Calculated properties

YPd₂Ge₂ [I4/mmm], uniaxial strain ε = -0.5% along [100] | vdW-DF3-opt1 | electronic density of states near the Fermi level (within about 0.2 eV): 0.528 states/eV per atom
SrBi₂InO₆ [R3] | DFT (r2SCAN) | shear modulus: 28.4 GPa | elastic modulus: 78.5 GPa | Poisson's coefficient ν: 0.38 | volumetric mass density: 7.67 g/cm3 | B: 107 GPa | universal anisotropy index (5G_V/G_R + K_V/K_R − 6): 1.1
AgPdSnSe4 [Imma] | DFT (r2SCAN) | wavelength of the reflectance dip: 400 nm | R_min at the reflectivity dip: 28 %
ZrV₃O₈ [Cm] | hybrid DFT (HSE06) | magnetic moment per atom: 0.25 Bohr magnetons per atom
LN-type zinc metastannate | PBE0 | theoretical min. direct gap: 3.853 eV [expt.: band gap 3.4 eV]
CuMnCrS₄ [Imma], 600 K | DFT (r2SCAN) (remark: metallic, and in good metals electrons carry most of the heat; the lattice part leaves out scattering by electrons, so may be too high) | lattice contribution to the thermal conductivity along a within one grain of size 100 nm: 3.7 W/mK | lattice thermal conductivity κ_L of an individual 100 nm crystallite along the b axis: 3.9 W/mK | lattice contribution to the thermal conductivity along c within one grain of size 100 nm: 3.8 W/mK
Pt₃Ni₅ [Cmmm] | DFT (r2SCAN) | magnetic moment per atom: 0.65 Bohr magnetons per atom
C₂₈H₂₂CuN₄O₆ [P1̄] | r2SCAN+rVV10 | Cu atomic magnetic moment μ(Cu): 0.68 Bohr magnetons
HgTlAt [P4/nmm] | hybrid DFT (HSE06) | theoretical band gap E_g: 0.67 eV
ZrVO₄ [P2/c], neutral Cu interstitial, supercell size: 24 atoms | DFT (r2SCAN) | largest atomic shift in the host crystal: 0.162 Å
V₄CrAl₃ [Pmmn] | DFT (r2SCAN) | maximum local spin magnetic moment μ_spin within a sphere: 2.64 Bohr magnetons
Ba₂GaSbS₅ [Pnma] | r2SCAN+rVV10 | vibrational contribution to the free energy at 50 K: 31 meV atom⁻¹ | vibrational contribution to the free energy at 100 K: 27 meV atom⁻¹ | vibrational contribution to the free energy at 200 K: 6 meV atom⁻¹ | vibrational contribution to the free energy at 298 K: -26 meV atom⁻¹ | vibrational contribution to the free energy at 600 K: -164 meV atom⁻¹ | vibrational contribution to the free energy at 1000 K: -408 meV atom⁻¹
SrInTaO5 [C2/c], electrons | HSE06 + spin-orbit coupling | maximum S²σ/τ at room temperature: 2.8 ×10¹⁰ W/(m K² s) | maximum S²σ/τ at 600 K: 7.6 ×10¹⁰ W/(m K² s) | maximum S²σ/τ at 900 K: 13 ×10¹⁰ W/(m K² s)
Mg2NiO3 [Immm] | r2SCAN+U shifted to the HSE06 gap | n (E ∥ a, λ = 589 nm): 1.84 | RI at 589 nm (along b): 1.90 | refractive index n_c at 589 nm: 1.84
MgPd₆In₈ [R3̄] | DFT (r2SCAN) | σ_abs/V for a small spherical nanoparticle in water at λ = 400–700 nm: 17 μm²/μm³ | σ_abs/V for a small spherical nanoparticle in water at λ = 700–1350 nm: 7.3 μm²/μm³
weberite-type Ag2NiCrF7 [Imma] | r2SCAN+U | electron effective mass along [100]: 0.82 m_e | electron effective mass along the b axis: 30 m_e
ZrNb₂C₃ [Immm] | DFT (r2SCAN) | mean Bader charge on zirconium atoms: 1.98 e | mean Bader charge on niobium atoms: 1.85 e | mean Bader charge on carbon atoms: -1.89 e
ErNiBC [P4/nmm], holes | r2SCAN + spin-orbit coupling (remark: The undoped crystal's own electrons and holes change the coefficient by 10 μV/K or more up to 10²¹ per cm³ at 300 K, up to 10²¹ at 600 K and up to 10²¹ at 900 K, and the second set's often at heavier doping and lower temperature too. Those values, of which some even have their sign reversed, hang on the overlap, and on giving electrons and holes the same relaxation time. r2SCAN can close a real gap) | thermopower S with 1e+18 carriers/cm³ at 600 K: -4 μV K⁻¹ | thermopower S with 1e+19 carriers/cm³ at 600 K: -4 μV K⁻¹ | thermopower S with 1e+20 carriers/cm³ at 600 K: -4 μV K⁻¹ | thermopower S with 1e+21 carriers/cm³ at 600 K: -6 μV K⁻¹
CsAgRuBr₅Cl [P1] | DFT (PBEsol) | volumetric mass density: 4.109 g/cm3 | mean nearest-neighbour distance: 2.556 Å | unit-cell parameter a: 6.727 Å | unit cell dimension b: 6.767 Å | lattice parameter c: 7.879 Å | mean shortest distance from Cl to any other atom: 2.322 Å
SrAg₂SnSeS₃ [P1] | r2SCAN and r2SCAN+rVV10 | largest linear electro-optic coefficient: 4.03 pm/V | maximum electro-optic figure of merit n³r: 68.9 pm/V | largest n³r divided by the dielectric constant along the field: 5.07 pm/V
Tl₃CuTe₂Se₆ [C2/m] | r2SCAN+rVV10 | PDOS(E_F) of thallium 6s orbitals per eV per atom of Tl: 0.017 | PDOS(E_F) of thallium 6p orbitals per eV per atom of Tl: 0.012 | PDOS(E_F) of copper 3d orbitals per eV per atom of Cu: 0.15 | PDOS(E_F) of tellurium 5s orbitals per eV per atom of Te: 0.001 | PDOS(E_F) of tellurium 5p orbitals per eV per atom of Te: 0.031 | PDOS(E_F) of selenium 4p orbitals per eV per atom of Se: 0.054
PtCuZn2 [I4/mmm] | DFT (r2SCAN) | electric field gradient (EFG) V_zz at copper nuclei: 3.63 ×10²¹ V/m² | EFG asymmetry parameter η at the Cu site: 0.00 | modulus of the copper nuclear quadrupole coupling e²Qq/h: 19.3 MHz | max. NQR freq. (Cu): 9.66 MHz | electric field gradient (EFG) V_zz at zinc nuclei: -2.46 ×10²¹ V/m² | EFG asymmetry parameter η at the Zn site: 0.00
Cr12O19 [R-3] | r2SCAN+U | max. atomic moment: 2.41 Bohr magnetons | net magnetization: 0.00 T | energy change from FM to the most stable non-FM ordering: -41.5 meV per magnetic atom
Ga₂Te₅ (digallium pentatelluride) [I4/m], uniaxial strain ε = +1% along [100] | mBJ | theoretical band gap E_g: 1.49 eV [expt.: Ga2Te5 (I4/m): smallest direct gap 1.36 eV (film, optical absorption corrected for scattering)]
HgMoCl₆ [P1̄] | r2SCAN+U+rVV10 | effective mass of electrons at an angle of 19° to the normal of the (100) plane: 16 m_e
amorphous SnO₂-ZnO-WO₃ (35 mol% ZnO and 13 mol% WO₃, balance SnO₂) | r2SCAN+rVV10 (remark: a learned potential made the glass) | specific mass: 6.56 g/cm3
Ti₃Tl₂B₄(0001) surface [R3̄m] | DFT (r2SCAN) | surface energy γ: 0.40 J/m^2
Zr₆CuGa₂ [P6̄2m] | DFT (r2SCAN) | electric field gradient (EFG) V_zz at copper nuclei: 7.16 ×10²¹ V/m² | EFG asymmetry parameter η at the Cu site: 0.00 | modulus of the copper nuclear quadrupole coupling e²Qq/h: 38.1 MHz | max. NQR freq. (Cu): 19.0 MHz | electric field gradient (EFG) V_zz at gallium nuclei: 9.51 ×10²¹ V/m² | EFG asymmetry parameter η at the Ga site: 0.00
Cs₂Hg₃Sb [Fmmm] | DFT (r2SCAN) | magnetic moment per atom: 0.00 Bohr magnetons per atom
Rb2HgSnSe4 [I-42m] | r2SCAN's bands fitted to HSE06's (with spin-orbit coupling) | energy gap E_g of the band structure used, at the HSE06+SOC level: 2.31 eV
CsKTeSe [P3m1], uniaxial strain ε = +2.4% along [112̄0] | hybrid DFT (HSE06) | mean transverse normal strain: -0.705 %
NbMoGe₂ [P3m1] | PET-OMat-S (machine-learned potential) | C44: 145.1 GPa | Poisson's ratio (Hill): 0.353